V₃W (Fm-3m) by PET-OMAD-S (machine-learned potential) => mean linear thermal expansion coefficient at 300 K 7.689 10⁻⁶/K, mean Grüneisen parameter at 300 K 1.600, heat capacity at constant pressure at 300 K 93.68 J/(mol K), entropy at 298.15 K 120.20 J/(mol K)
gallium(III) phosphide (GaP) by GGA-PBEsol => mean linear thermal expansion coefficient at 300 K 4.952 10⁻⁶/K, mean Grüneisen parameter at 300 K 0.703, heat capacity at constant pressure at 300 K 43.76 J/(mol K), entropy at 298.15 K 52.38 J/(mol K) [measured: linear thermal expansion coefficient = 5.3 10⁻⁶/K (zincblende, single crystal, 300 K, n-type, 1-8e16 cm-3), Grüneisen parameter = 0.76 (high-temperature value, thermal expansion), heat capacity = 44.1 J/(mol K) (zincblende, 298.15 K), standard entropy = 54.89 J/(mol K) (zincblende, 298 K)]
indium(III) phosphide (InP) by DFT-LDA => mean linear thermal expansion coefficient at 300 K 4.089 10⁻⁶/K, mean Grüneisen parameter at 300 K 0.578, heat capacity at constant pressure at 300 K 45.12 J/(mol K), entropy at 298.15 K 63.72 J/(mol K) [measured: linear thermal expansion coefficient = 4.6 10⁻⁶/K (300 K), Grüneisen parameter = 0.6 (high-temperature value, thermal expansion), heat capacity = 45.44 J/(mol K) (cubic), standard entropy = 59.8 J/(mol K) (298.15 K, evaluated compilation)]
YSc₃Sb₄ (Pm-3m) by PET-OMAD-S (machine-learned potential) => mean linear thermal expansion coefficient at 300 K 9.828 10⁻⁶/K, mean Grüneisen parameter at 300 K 1.283, heat capacity at constant pressure at 300 K 193.44 J/(mol K), entropy at 298.15 K 298.40 J/(mol K)
RuOs3Al4 (Im-3m) by PET-OMAD-S (machine-learned potential) => mean linear thermal expansion coefficient at 300 K 7.532 10⁻⁶/K, mean Grüneisen parameter at 300 K 1.866, heat capacity at constant pressure at 300 K 179.68 J/(mol K), entropy at 298.15 K 216.08 J/(mol K)
CuAgIn₂Te₄ (I-4) by GGA-PBEsol => mean linear thermal expansion coefficient at 300 K 6.786 10⁻⁶/K, mean Grüneisen parameter at 300 K 0.750, heat capacity at constant pressure at 300 K 194.88 J/(mol K), entropy at 298.15 K 362.88 J/(mol K)
barium metal-I (Ba) by PET-OMAD-S (machine-learned potential) => mean linear thermal expansion coefficient at 300 K 36.79 10⁻⁶/K, mean Grüneisen parameter at 300 K 1.072, heat capacity at constant pressure at 300 K 25.69 J/(mol K), entropy at 298.15 K 63.05 J/(mol K) [measured: linear thermal expansion coefficient = 18 10⁻⁶/K (350 K), Grüneisen parameter = 0.9 (298 K, approximate), heat capacity = 28.07 J/(mol K) (bcc, 298 K), standard entropy = 62.8 J/(mol K) (bcc, 298 K)]
ordered ScAs₀.₂₅P₀.₇₅ (Pm-3m) by PET-OMAD-S (machine-learned potential) => mean linear thermal expansion coefficient at 300 K 12.30 10⁻⁶/K, mean Grüneisen parameter at 300 K 1.619, heat capacity at constant pressure at 300 K 45.58 J/(mol K), entropy at 298.15 K 50.24 J/(mol K)
zinc telluride (ZnTe) by GGA-PBEsol => mean linear thermal expansion coefficient at 300 K 7.788 10⁻⁶/K, mean Grüneisen parameter at 300 K 0.847, heat capacity at constant pressure at 300 K 48.30 J/(mol K), entropy at 298.15 K 81.46 J/(mol K) [measured: linear thermal expansion coefficient = 8.4 10⁻⁶/K (cubic, single crystal), Grüneisen parameter = 0.07 (zincblende, low-temperature limit, from thermal expansion), heat capacity = 49.78 J/(mol K) (300 K, handbook value), standard entropy = 79 J/(mol K) (zincblende, 298 K)]
rock salt rubidium iodide (RbI) (Fm-3m) by GGA-PBEsol => mean linear thermal expansion coefficient at 300 K 41.66 10⁻⁶/K, mean Grüneisen parameter at 300 K 1.624, heat capacity at constant pressure at 300 K 52.56 J/(mol K), entropy at 298.15 K 118.26 J/(mol K) [measured: linear thermal expansion coefficient = 38 10⁻⁶/K (NaCl structure, 300 K, X-ray diffraction), Grüneisen parameter = 1.51 (NaCl structure, 298 K, thermodynamic), heat capacity = 51.81 J/(mol K) (298 K), standard entropy = 118.4 J/(mol K) (B1, 298.15 K)]
lithium fluoride (LiF) by PET-OMAD-S (machine-learned potential) => mean linear thermal expansion coefficient at 300 K 33.45 10⁻⁶/K, mean Grüneisen parameter at 300 K 1.892, heat capacity at constant pressure at 300 K 42.94 J/(mol K), entropy at 298.15 K 35.86 J/(mol K) [measured: linear thermal expansion coefficient = 37 10⁻⁶/K (273 to 373 K), Grüneisen parameter = 1.6 (low-temperature limit), heat capacity = 41.6 J/(mol K) (298 K), standard entropy = 35.65 J/(mol K) (298.15 K)]
ordered Sc₀.₅Al₀.₅N (P4/mmm) by PET-OMAD-S (machine-learned potential) => mean linear thermal expansion coefficient at 300 K 13.79 10⁻⁶/K, mean Grüneisen parameter at 300 K 2.764, heat capacity at constant pressure at 300 K 38.28 J/(mol K), entropy at 298.15 K 31.16 J/(mol K)
fcc Ir (Fm-3m), at 12 GPa by PET-OMAD-S (machine-learned potential) => mean linear thermal expansion coefficient at 300 K 5.165 10⁻⁶/K, mean Grüneisen parameter at 300 K 2.245, heat capacity at constant pressure at 300 K 23.95 J/(mol K), entropy at 298.15 K 32.54 J/(mol K) [measured: Ir (Fm-3m) at ambient pressure: Grüneisen parameter = 2.39; Ir (fcc, Fm-3m) at ambient pressure: linear thermal expansion coefficient = 6.5 10⁻⁶/K (293 to 373 K), heat capacity = 25.1 J/(mol K) (298.15 K), standard entropy = 36.4 J/(mol K) (298 K)]
Y₃ScSb₄ (Pm-3m) by PET-OMAD-S (machine-learned potential) => mean linear thermal expansion coefficient at 300 K 10.86 10⁻⁶/K, mean Grüneisen parameter at 300 K 1.395, heat capacity at constant pressure at 300 K 195.44 J/(mol K), entropy at 298.15 K 313.76 J/(mol K)
rock salt barium sulphide (BaS) by GGA-PBEsol => mean linear thermal expansion coefficient at 300 K 12.92 10⁻⁶/K, mean Grüneisen parameter at 300 K 1.438, heat capacity at constant pressure at 300 K 48.86 J/(mol K), entropy at 298.15 K 78.82 J/(mol K) [measured: linear thermal expansion coefficient = 12 10⁻⁶/K (cubic, 298 to 1273 K), heat capacity = 49.37 J/(mol K) (298 K), standard entropy = 78.2 J/(mol K) (298.15 K, evaluated compilation)]
aluminium antimonide (AlSb) by PET-OMAD-S (machine-learned potential) => mean linear thermal expansion coefficient at 300 K 2.523 10⁻⁶/K, mean Grüneisen parameter at 300 K 0.291, heat capacity at constant pressure at 300 K 45.50 J/(mol K), entropy at 298.15 K 65.14 J/(mol K) [measured: linear thermal expansion coefficient = 4.2 10⁻⁶/K (300 K), Grüneisen parameter = 0.6 (high-temperature value, thermal expansion), heat capacity = 46.4 J/(mol K) (zincblende, 298.15 K), standard entropy = 65 J/(mol K) (zincblende, 298.15 K)]